Formula; Symmetry; Theory; Result; observed
HfV2Ni4As4; Pm; r2SCAN meta-GGA; largest magnetic moment from the spin density integrated over an atomic sphere 1.76 Bohr magnetons; -
BiAlAsO6; P-31c; HSE06 hybrid DFT; computed electronic band gap 0.00 eV; -
YSn2; Cmcm; r2SCAN meta-GGA; formation energy from the elements -0.64 eV per atom; formation enthalpy = -194.5 kJ/mol (direct isoperibol calorimetry)
Sc2CrB6; Pbam; r2SCAN meta-GGA; "d(log moment)/d(log volume) 2.02; bulk modulus 207 GPa"; -